Calculated properties

Calculations on ThIr2 in Fd-3m with r²SCAN yield a hull distance of 7 meV atom⁻¹, a cohesive energy of 7.59 eV atom⁻¹, a DOS(E$_{F}$) of 1.04 per eV per atom, a band-structure Sommerfeld coefficient γ$_{band}$ of 7.38 mJ/(mol K²), a theoretical density of 18.11 g/cm³ and a formation energy with SOC of -0.883 eV atom⁻¹. In experiments on ThIr2 (Fd-3m), the formation enthalpy is -234 kJ/mol, or -0.808 eV per atom (by high-temperature direct synthesis calorimetry).